r²SCAN+U predicts that monoclinic SrLaFeSnO6 (Pc) has an average phonon frequency of the Sr atoms of 140 1/cm, an average phonon frequency of the La atoms of 126 1/cm, an average phonon frequency of the Fe atoms of 248 1/cm, an average phonon frequency of the Sn atoms of 221 1/cm and an average phonon frequency of the O atoms of 390 1/cm.

r²SCAN gives monoclinic LiRhS4 (P2_1/c) an average phonon frequency ⟨ω⟩ of 279 1/cm, a Debye temperature θ_D from the average phonon frequency of 534 K, a largest gap in the vibrational density of states (VDOS) of 40 1/cm, a phonon zero-point energy E_ZP of 51.8 meV atom⁻¹ and a constant-volume specific heat (Cv, 298 K) of 0.534 J g⁻¹ K⁻¹.

r²SCAN gives stannite CZGSe (I-42m) an average phonon frequency ⟨ω⟩ of 152 1/cm, a Debye temperature θ_D from the average phonon frequency of 291 K, a largest gap in the vibrational density of states (VDOS) of 27 1/cm, a phonon zero-point energy E_ZP of 28.2 meV atom⁻¹ and a constant-volume specific heat (Cv, 298 K) of 0.326 J g⁻¹ K⁻¹. In the lab, Cu2ZnGeSe4 (I-42m) shows a Debye temperature of 260 K (polycrystal, from elastic constants, from ultrasonic pulse-echo speeds of sound).

r²SCAN predicts that monoclinic Ba2MoO3F4 (Cc) has an average phonon frequency of the Ba atoms of 97 1/cm, an average phonon frequency of the Mo atoms of 289 1/cm, an average phonon frequency of the O atoms of 453 1/cm and an average phonon frequency of the F atoms of 235 1/cm.

r²SCAN+rVV10 predicts that tetragonal Pb2InI5 (I4/mcm) has an average phonon frequency of the Pb atoms of 48 1/cm, an average phonon frequency of the In atoms of 24 1/cm and an average phonon frequency of the I atoms of 69 1/cm.

r²SCAN gives orthorhombic PbIn2S4 (Pnma) an average phonon frequency of the Pb atoms of 54 1/cm, an average phonon frequency of the In atoms of 114 1/cm and an average phonon frequency of the S atoms of 219 1/cm.

r²SCAN gives trigonal CAS2 (P-3c1) an average phonon frequency of the Ca atoms of 195 1/cm, an average phonon frequency of the Al atoms of 489 1/cm, an average phonon frequency of the Si atoms of 602 1/cm and an average phonon frequency of the O atoms of 517 1/cm.

r²SCAN gives orthorhombic potassium sulfocyanate (Pbcm) an average phonon frequency of the K atoms of 103 1/cm, an average phonon frequency of the C atoms of 747 1/cm, an average phonon frequency of the N atoms of 514 1/cm and an average phonon frequency of the S atoms of 219 1/cm.